Ti3Ga2Al (Cmmm) | r2SCAN | interband contribution to ε2 at 3 eV: 13 | interband contribution to ε2 at 5 eV: 13
Ca8Hf3GeO16 (P21/m), ion: Mn2+ | a hybrid's calculation of manganese's light (HSE06 ΔSCF on r2SCAN+U's structure, scaled to measurement) | emission energy Eem of Mn²⁺: 1.8 eV
Sc2Ni21B6 (Fm-3m) | r2SCAN | bulk modulus K: 230 GPa
MgZrAs2 (R-3m) | r2SCAN | fraction of daylight transmitted by a 10-nm-thick film: 48 % | hyperbolic window width: 0.00 eV | average interband dielectric loss factor ε″ over the 800–2500 nm band: 11
Li(O2)4 (R-3m) | r2SCAN | volume magnetization μ0M: 0.32 T | spin polarization at the Fermi level: -100 %
HfZrNi2Au (Cmmm), (001)-plane biaxial strain: +2% | WC+SOC | calculated energy band gap: 0.00 eV
Ta2CN (P-6m2) | r2SCAN | DOS within ~0.2 eV of EF: 0.502 states/eV per atom
C15H10F2O (P-1) | r2SCAN+rVV10 | nearest-neighbour C–H distance: 1.08 Å | nearest-neighbour C–O distance: 1.23 Å | shortest C–C distance: 1.34 Å | nearest-neighbour C–F distance: 1.35 Å
Ca2Ga3Al5 (P-4m2) | r2SCAN | ωp: 4.59 eV | root-mean-square Fermi velocity: 8.10 ×10⁵ m/s | ρ0 × λ: 20.6 ×10⁻¹⁶ Ω m² | lowest plasma frequency ωp: 2.59 eV | maximum plasma energy ħω_p: 5.31 eV | product of resistivity and electron mean free path along the most favourable axis: 15.9 ×10⁻¹⁶ Ω m²
Ta2V2C3 (R3m) | optPBE-vdW | enthalpy of formation: -0.53 eV per atom
CdP2 (Pna21), conduction electrons | HSE06 + SOC | (PF/τ)_max (300 K, abs(S) ≥ 100 μV/K): 9.6 ×10¹⁰ W/(m K² s)
La3Ag4Si4 (Immm) | r2SCAN | average interband dielectric loss factor ε″ over the 800–2500 nm band: 26
Ag2CuAsS4 (I-4), evaluated at temperature T = 300 K | r2SCAN | frequency at 50% cumulative lattice thermal conductivity: 35 1/cm | frequency at 90% cumulative lattice thermal conductivity: 130 1/cm
Zr2IrSi2 (P4/mbm) | r2SCAN | ρ (I ∥ a) at 300 K: 120 μΩ·cm | resistivity parallel to c at 300 K: 47 μΩ·cm
NdNi2Si2 (I4/mmm), (103) face, spin-restricted | PBEsol | surface energy σ: 1.57 J/m^2
non-crystalline Si0.4N0.4O0.2, interstitial calcium, averaged over sites, Fermi level at top of valence band, calcium in equilibrium with its fcc metal | r2SCAN (remark: the same calculation in HSE06 failed its lab check in oxides; a learned potential made the glass) | formation energy in charge state +2: -4.74 eV | formation energy in charge state +1: -2.80 eV
Al3Zn5P4 (Cm) | PBEsol | calculated energy band gap: 0.00 eV
SrScBi (I4/mmm) | r2SCAN+rVV10 | maximum ρλ over the transport axes: 107 ×10⁻¹⁶ Ω m² | current spin polarisation P: 46 %
A-site-ordered perovskite PrCu3Mn4O12 | r2SCAN+U | Cu local moment (4f moments not included): -0.68 Bohr magnetons | Mn local moment (4f moments not included): 2.90 Bohr magnetons | O local moment (4f moments not included): -0.10 Bohr magnetons
Nb6Ni16Ge7 (Fm-3m) | r2SCAN | electron-phonon coupling parameter λep: 0.34 | Σλ_ν/λ for the three lowest phonon branches (ν = 1–3): 8 % | critical temperature for superconductivity: 0.00 K | anisotropic Tc: 0.00 K | γ (with electron-phonon mass enhancement): 65 mJ/(K² mol of formula units) | DOS at EF summed over both spin channels: 0.71 per eV per atom
BaPrAlSe4 (P21/m) | r2SCAN+rVV10 (remark: 4f levels left out) | calculated direct gap Eg^dir: 1.82 eV
Y3Al5O12 (Ia-3d), temperature: 300, mass of: Y, mass: 45.0 | Boltzmann equation in PET-MAD, on a structure that the potential relaxed and DFT didn't, with Y's mass set to 45 | average lattice thermal conductivity at 300 K from the Boltzmann transport equation (machine-learned potential, mass of one element changed): 12.15 W/m-K | phonon thermal conductivity κph in the best heat-conducting direction at 300 K with the mass of one atomic species altered (Boltzmann transport, machine learning interatomic potential): 12.15 W/m-K | lowest directional κL at 300 K from the phonon Boltzmann transport equation using a machine-learning interatomic potential, with one element's mass modified: 12.15 W/m-K | lattice thermal conductivity anisotropy ratio κ_max/κ_min at 300 K (BTE, machine-learned potential, one element's mass changed): 1.00 | average κL at 300 K without isotope scattering (MLIP, BTE, one element's mass altered): 12.16 W/m-K | phonon ⟨Γ/ω⟩ at 300 K (MLIP, BTE, modified mass for one element): 0.99 %
Pm-3m TiIr3(100) on P-6m2 MoC(10-10) | r2SCAN+rVV10 | interfacial work of separation: 5.72 J/m^2 | shortest interfacial contact distance: 1.90 Å | Φ(TiIr3) − Φ(MoC): -0.279 eV
NbGaSi (Cmcm) | r2SCAN | stiffness coefficient c11: 296 GPa | stiffness coefficient c12: 79.0 GPa | stiffness coefficient c13: 138 GPa | stiffness coefficient c22: 262 GPa | stiffness coefficient c23: 78.6 GPa | stiffness coefficient c33: 298 GPa